Values from experiment

Task: give the experimental result for NdMg12 (I4/mmm, Z = 2, diffraction).
Answer: cell volume V 630.3 Å³

Q: What cell volume V has been measured for BaFe18O27 (P63/mmc, Z = 2, diffraction)?
A: 983.3 Å³.